Simulation summary

Calculations on CuAu3 (space group Pm-3m) with PET-OMAD-S (machine-learned potential) yield a bulk modulus of 156 GPa.
Calculations on B2 HfRu (space group Pm$\bar{3}$m, #221) with PBE yield a bulk modulus of 197 GPa.
With r2SCAN, we obtain for C$_{5}$Th$_{7}$ (space group Immm, #71) a bulk modulus of 83 GPa.
In experiments on unstrained SiC (β (3C), F-43m), the bulk modulus is 225 GPa (298 K, from elastic constants). Calculations on 3C-silicon carbide ((110) plane strained biaxially by +2%) with PBEsol yield a bulk modulus of 193 GPa.
In the lab, unstrained ZnSe (F-43m) shows a bulk modulus of 61.8 GPa. Calculations on zincblende zinc selenide (under uniaxial strain of -1% in the [111] direction) with PBEsol yield a bulk modulus of 67 GPa.
With r2SCAN, we obtain for Pb$_{2}$W (space group P6$_{4}$22, #181) a bulk modulus of 104 GPa.
With PET-OMAD-S (machine-learned potential), we obtain for zinc silicon nitride (space group P3m1, #156) a bulk modulus of 182 GPa.
Calculations on FI$_{3}$Rb$_{4}$ (space group Pm$\bar{3}$m, #221) with LDA yield a bulk modulus of 16 GPa.
Calculations on AlBaN$_{3}$Si (space group Cc, #9) with r2SCAN yield a bulk modulus of 166 GPa.
Calculations on Cu2AuSn (space group Pmmn) with r2SCAN yield a bulk modulus of 118 GPa.
With r2SCAN+rVV10, we obtain for K$_{2}$MgO$_{6}$Se$_{2}$ (space group R$\bar{3}$m, #166) a bulk modulus of 62 GPa.
Calculations on Ba$_{2}$CuO$_{10}$Ta$_{3}$ (space group P4/mmm, #123) with r2SCAN+rVV10 yield a bulk modulus of 152 GPa.
With PBEsol, we obtain for Mg4TeSe3 (space group Cm) a bulk modulus of 44 GPa.
When ScN (Fm-3m) is measured, the bulk modulus is 221 GPa (powder, synchrotron XRD in a diamond anvil cell to 53.9 GPa). Calculations on rock-salt ScN (space group Fm-3m) with CHGNet 0.3.0 (machine-learned potential) yield a bulk modulus of 171 GPa.
With r2SCAN+rVV10, we obtain for beta-magnesium silver antimonide a bulk modulus of 64 GPa.
Experimentally, CaTe (Fm-3m) has a bulk modulus of 42 GPa (rock-salt). With PBEsol, we obtain for rock-salt CaTe (space group Fm-3m) a bulk modulus of 41 GPa.
In the lab, ZrGeO4 (I41/a) shows a bulk modulus of 238 GPa (high-pressure angle-dispersive powder X-ray diffraction). Calculations on zirconium germanate (space group I4$_{1}$/a, #88) with PBEsol yield a bulk modulus of 224 GPa.
In the lab, BAs (cubic, F-43m) at ambient pressure shows a bulk modulus of 148 GPa. Calculations on cubic boron arsenide (under 12 GPa) with PBE yield a bulk modulus of 179 GPa.
When PbTe (Fm-3m) is measured, the bulk modulus is 41 GPa (rock-salt). Calculations on B1 lead telluride with PBEsol yield a bulk modulus of 45 GPa.
With PET-OMAD-S (machine-learned potential), we obtain for Al2ScInN4 (space group P4mm) a bulk modulus of 205 GPa.
Calculations on AlCTa$_{3}$ (space group Pm$\bar{3}$m, #221) with rev-vdW-DF2 yield a bulk modulus of 213 GPa.
With PBEsol, we obtain for pyrite-type osmium disulfide (space group Pa$\bar{3}$, #205) a bulk modulus of 221 GPa.
Experimentally, unstrained GeTe (R3m) has a bulk modulus of 36.7 GPa (resonant ultrasound spectroscopy at room temperature). With PBEsol, we obtain for α-germanium telluride ((0001) plane strained biaxially by -1.6%) a bulk modulus of 46 GPa.
Calculations on GaAl2P2Sb (space group I-4m2) with PBEsol yield a bulk modulus of 72 GPa.